Calculated properties

Within r²SCAN+U, tetragonal CoGa2O4 [P4122, no. 91] is found to have a formation energy of -1.94 eV per atom.

Within r²SCAN+U, monoclinic ZnFe2F6 [P21/c, no. 14] is found to have a hole mass (at 7° from a) of 29 m_e.

cubic V2IrAl [F-43m, no. 216] was studied in r²SCAN with spin–orbit coupling, where its orbital moments (spins along a, Ir) equals 0.023 μB and its orbital moments (spins along a, Al) equals -0.005 μB.

Within r2SCAN, orthorhombic Hf4Al11Si [Pmmm, no. 47] is found to have a bulk modulus of 115 GPa.

monoclinic Nb2NiSe2S4 [C2/m, no. 12] was studied in r²SCAN+rVV10, where its permittivity at 633 nm (ε1) equals 10 and its permittivity at 633 nm (ε2) equals 9.5.

Within r²SCAN shifted to the HSE06 gap, cubic TaRhGe [F-43m, no. 216] is found to have a refractive index at long wavelengths of 4.03, an electronic permittivity of 16.2, a refractive index at 589 nm of 4.85, an onset of direct absorption at 1 per μm of 2.25 eV, a computed onset above band gap of 0.52 eV and an onset of direct absorption at 10 per μm of 2.56 eV.

Within r2SCAN, P-Ti3AlC is found to have a highest mode slope of 6.6 cm-1/GPa, a highest mode Gruneisen parameter of 1.55, a least Gruneisen parameter of modes from 50 cm-1 of 1.12 and a bulk modulus of 162 GPa. In the lab, Ti3AlC (Pm-3m) shows a bulk modulus of 140.4 GPa (powder).

Within r²SCAN+rVV10, a β-SiB3(010)/cubic germanium(100) stack, lattice match 2 is found to have a work of separation of 1.98 J/m², a shortest distance across of 2.03 Å and an interface dipole of 0.630 eV.

Within r2SCAN, monoclinic La4Ir2Pd [C2/m, no. 12] is found to have a resistivity times mean free path along worst axis of 21.8 ×10⁻¹⁶ Ω m².

Within r²SCAN+rVV10, triclinic C7H9ClN4O [P-1, no. 2] is found to have an electron mass (at 2° from a) of 3.6 m_e, an electron mass (at 20° from [01−1]) of 24 m_e and an electron mass (at 7° from [111]) of 40 m_e.

Within r2SCAN, Ag3Ga5 [Imm2] is found to have a mean Bader basin volume (Ag) of 18.5 Å³ and a mean Bader basin volume (Ga) of 17.4 Å³.

Within r2SCAN, the (1 0 0) wurtzite-derived Mg2SbN3 surface is found to have a surface energy of 1.41 J/m².

tetragonal Ca5Mg4Ag [P4/mmm, no. 123] was studied in r2SCAN, where its states at the Fermi level equals 0.77 per eV per atom.

rhombohedral Y2SnS [R3m, no. 160] was studied in r2SCAN, where its states at Fermi level with spin-orbit coupling equals 0.55 per eV per atom.

the (0 0 1) monoclinic LuRu3O9 surface [P21/m, no. 11] (outermost layer a half-occupied layer of Ru, subsurface O, from the bulk band edges) was studied in r2SCAN, where its surface electron affinity equals 6.49 eV.

Within r2SCAN, Sr3Ni4Sb4 [I-43m] is found to have a states at the Fermi level of 0.58 per eV per atom.

Within r²SCAN+DMFT at 600 K with a fixed double counting, paramagnetic, with an assumed rate for phonons, Mn2Ga5 [P4/mbm] is found to have a resistivity at 600 K by DMFT of 159 μΩ cm and a Seebeck coefficient at 600 K by DMFT of -3 μV/K.

monoclinic Zr5TaRh6 [C2/m, no. 12] was studied in r2SCAN, where its mean interband ε2 from 800 to 2500 nm equals 32.

Interstitial In in BiInTe2 [R3m] (in the growth that favours it most) was studied in r²SCAN+rVV10 with HSE06 band edges (remark: further charges may be stable; The perfect crystal gains by a distortion that a defect or a carrier set off in another calculation, so it is probably unstable at 0 K, and these numbers are for the undistorted form), where its formation energy with Fermi level in mid gap equals 0.62 eV.

Within r2SCAN, the (0 0 1) orthorhombic Ti2GeSi3 surface [Pmmn, no. 59] is found to have an adsorption energy of whole H2O in r2SCAN of -0.76 eV.

Within r2SCAN, AcScZn2Al2 [P-3m1] is found to have an interband ε2 (0.5 eV) of 34, an interband ε2 (0.75 eV) of 25, an interband ε2 (1 eV) of 23, an interband ε2 (1.25 eV) of 19, an interband ε2 (1.5 eV) of 19 and an interband ε2 (2 eV) of 21.

the TiFe/4H-SiC(0001) interface was studied in r²SCAN with HSE06 band edges (remark: this method failed its lab check), where its electron barrier equals 0.85 eV and its hole barrier equals 2.28 eV.

cubic Y3Au3Sb4 [I-43d, no. 220] was studied in r²SCAN+rVV10, where its computed least direct gap equals 0.91 eV.

orthorhombic Ac4AsTe3 [Cmmm, no. 65] was studied in Eliashberg theory (on r²SCAN's linear response, with PBEsol's spin-orbit correction), where its Sommerfeld coefficient γ in r2SCAN, with any correction for spin-orbit coupling equals 12.30 mJ/(mol K²), its superconducting temperature by anisotropic Eliashberg theory in r2SCAN, with any correction for spin-orbit coupling equals 0.0 K, its electron-phonon coupling λ equals 0.35, its superconducting temperature by isotropic Eliashberg theory in r2SCAN, with any correction for spin-orbit coupling equals 0.0 K, its product of λ and the phonons' mean square energy in r2SCAN, with any correction for spin-orbit coupling equals 37 meV² and its logarithmic mean energy of the phonons that couple in r2SCAN, with any correction for spin-orbit coupling equals 8.8 meV.